First-principles data

Task: estimate the PET-OMAD-S+D3(BJ) (machine-learned potential) result for B4 ZnO (+1% strain applied along the [1-100] axis) (remark: without LO-TO splitting).
Answer: ω_max(Γ) 536 cm^-1
In the lab, ZnO (P63mc) shows a highest zone-centre phonon of 552 cm⁻¹ (the silent B1 mode, at 10 K, by inelastic neutron scattering, on a single crystal).

Q: What does r2SCAN give for CaAgZn10 (Pmmm)?
A: The imaginary part of the interband dielectric function at 3 eV is 12 and the imaginary part of the interband dielectric function at 5 eV is 3.9.

Task: estimate the r2SCAN result for Tl2RuCl2F4 (P-1).
Answer: shortest Ru–F distance 1.89 Å, shortest Ru–Cl distance 2.34 Å and shortest Tl–F distance 2.74 Å

Task: estimate the PBEsol result for the (101) surface of LiNiPdSb (P4/nmm) (no spin) (remark: perhaps lowered by a distortion).
Answer: E_surf 1.03 J m-2

Task: estimate the r2SCAN result for BaCu6P4 (I4/mmm).
Answer: zz component of the Ba electric-field-gradient tensor in its principal axis system -4.67 ×10²¹ V/m², Ba-site field-gradient asymmetry parameter 0.00, magnitude of the Ba quadrupole coupling constant 26.6 MHz and position of the highest-frequency peak in the barium NQR spectrum 13.3 MHz

Q: What does r2SCAN give for UZr2TaC4 (R3m)?
A: The magnetization M is 0.18 Bohr magnetons per atom.

Task: estimate the r2SCAN result for the (11-20) surface of Nb4CuGaC2 (P-6m2) (6.2 Å film).
Answer: work function Φ 3.43 eV

Task: estimate the r2SCAN result for TiNbMoAl (P4mm) (shear strain of +3.6% between the [001] and [110] directions) (remark: without LO-TO splitting).
Answer: ω_max(Γ) 322 cm^-1

Q: What does r2SCAN give for Hf2ZrN2 (R-3m)?
A: The intrinsic resistivity at 300 K is 33.0 uOhm cm.

Q: What does r2SCAN give for Mn at the Mo position in ScMoNi6 (Pmm2) (1 in every 4 substituted)?
A: The energy of substitution is -0.09 eV.

Q: What does r²SCAN+rVV10 give for Tl3SbCl6 (P21/c)?
A: The Cl 3p PDOS per atom integrated over occupied states is 5.4 and the occupied Cl 3p band centre relative to the VBM is -2.85 eV.

Task: estimate the r²SCAN+rVV10 result for Al2Se2BrCl (Cm).
Answer: electron DOS effective mass 1.8 m_e, effective density of states at the conduction band edge at 300 K 5.9e+19 cm⁻³, spacing of the two lowest CBs 0.46 eV, mh 1.8 m_e, mdh* 2.9 m_e and effective DOS Nv (T = 300 K) 1.2e+20 cm⁻³

Task: estimate the r2SCAN result for MnFe3 (Fm-3m).
Answer: imaginary part of the interband dielectric function at 3 eV 13 and imaginary part of the interband dielectric function at 5 eV 6.6

Task: estimate the r2SCAN result for a-Hf0.58Al0.42O0.72N0.72 (remark: a learned potential made the glass).
Answer: static relative permittivity εr 18.770

Q: What does r2SCAN give for TiTa5Pt2 (P-4m2)?
A: The bulk modulus B is 232 GPa.

Q: What does HSE06 give for Sc4GeSe3 (Cmmm)?
A: The average DOS within approximately ±0.2 eV of the Fermi level is 0.302 states/eV per atom, the Hill shear modulus is 54.65 GPa, the polycrystalline Young's modulus (Hill) is 134.9 GPa, the ν (Hill average) is 0.234, the isotropic aggregate VP is 5.632 km/s and the polycrystalline transverse sound velocity is 3.318 km/s.

Q: What does r²SCAN+rVV10 give for RbNdIn2I6 (R3)?
A: The shortest Nd–I distance is 3.10 Å, the shortest In–I distance is 3.39 Å and the shortest Rb–I distance is 3.54 Å.

Task: estimate the r2SCAN result for Ge on Si's site next to Ge on Si's site in alpha-quartz SiO2 (P3221).
Answer: binding energy (positive means attraction) for Ge_{Si}[0] + Ge_{Si}[0] -> (Ge_{Si}–Ge_{Si})[0] 0.02 eV

Q: What does r²SCAN+rVV10 give for RbV2PS10 (Pc)?
A: The ΔE_hull is 0.0 meV per atom, the atomisation energy per atom is 3.98 eV atom⁻¹ and the theoretical density is 2.85 g/cm^3.

Task: estimate the r2SCAN result for Fe3Se4 (P-1).
Answer: density of electronic states at εF 0.31 per eV per atom

Task: estimate the HSE06 result for a vacancy on the Se sublattice in ordered Hg0.5Zn0.5Se (Pna21) (position 4a, x/a = 0.1, y/b = 0.14, z/c = 0.61) (remark: further charges may be stable).
Answer: E(+2/0) - E_VBM 0.76 eV and E_CBM - E(+2/0) 0.31 eV

Task: estimate the r2SCAN result for Mg2Au6Sn (C2/m).
Answer: unscreened free-carrier plasma energy ħω_p 6.35 eV, lowest principal unscreened plasma frequency 5.81 eV, plasmonic figure of merit −ε′/ε″ at 633 nm 1.2, fraction of incident sunlight absorbed by an opaque specimen 23 %, visible light transmittance of a 10 nm film 25 % and spectral width of the hyperbolic regime 0.00 eV

Q: What does r2SCAN give for Ca2Cu3ZnAs4 (P-4m2)?
A: The zz component of the Ca electric-field-gradient tensor in its principal axis system is 0.70 ×10²¹ V/m², the Ca-site field-gradient asymmetry parameter is 0.37, the magnitude of the Ca quadrupole coupling constant is 0.693 MHz, the position of the highest-frequency peak in the calcium NQR spectrum is 0.146 MHz, the zz component of the Zn electric-field-gradient tensor in its principal axis system is -0.73 ×10²¹ V/m² and the Zn-site field-gradient asymmetry parameter is 0.00.

Task: estimate the r2SCAN result for Zr4C3 (Cmmm).
Answer: atomic volume 14.9 Å^3/atom

Task: estimate the r²SCAN + SOC result for electrons in LaMgCuP2 (P3m1) (remark: The undoped crystal's own electrons and holes change the coefficient by 10 μV/K or more up to 10¹⁸ per cm³ at 600 K and up to 10¹⁹ at 900 K, and the second set's often at heavier doping and lower temperature too. Those values hang on the gap, and on giving electrons and holes the same relaxation time. r2SCAN usually makes a gap too narrow. HSE06 gives these bands a gap of 1.03 eV).
Answer: thermoelectric power (TEP) at 600 K with doping of 1e+18 per cubic centimetre -632 μV K⁻¹, thermoelectric power (TEP) at 600 K with doping of 1e+19 per cubic centimetre -456 μV K⁻¹, thermoelectric power (TEP) at 600 K with doping of 1e+20 per cubic centimetre -265 μV K⁻¹ and thermoelectric power (TEP) at 600 K with doping of 1e+21 per cubic centimetre -114 μV K⁻¹

Q: What does r²SCAN+rVV10 give for R-3 CaSnO3(0001) on Fm-3m BaO(100)?
A: The work of separation W_sep is 0.845 J m-2, the shortest interfacial contact distance is 2.17 Å and the potential step due to the interface dipole is -2.26 eV.

Q: What does r2SCAN give for Dy2Ni2In (Cmmm)?
A: The L* is 78, the CIE a* is 3, the CIELAB b* is 4 and the chroma in the CIE L*a*b* colour space is 5.

Task: estimate the PBEsol result for Mg2ZrSO3 (Cm).
Answer: static εr 17.7

Q: What does PET-MAD-S 1.6 (machine-learned potential) give for SnHg6S3Te4 (Cm)?
A: The lowest zone-center optical phonon frequency (negative if imaginary) is 17.31 cm^-1.

Task: estimate the r2SCAN result for TaRuBe (P-62m).
Answer: density of electronic states at εF 0.19 per eV per atom

Task: estimate the r2SCAN result for the 99Ru Mössbauer spectrum of Mo3RuB3 (Cmcm).
Answer: δ(Ru) relative to metallic Ru -0.07 mm/s, quadrupole coupling eQV_zz at the Ru site 0.42 mm/s, zz component of the Ru electric-field-gradient tensor in its principal axis system 5.36 ×10²¹ V/m² and Ru-site field-gradient asymmetry parameter 0.52

Q: What does r2SCAN give for the (0001) facet of Ba4Ir2O9 (P-3m1) (top layer BaO3, then Ir and, on the other side, top layer Ba, then BaO3)?
A: The γ_avg is 0.79 J m-2 and the tensile surface stress averaged over both faces and all in-plane directions is 0.9 N/m.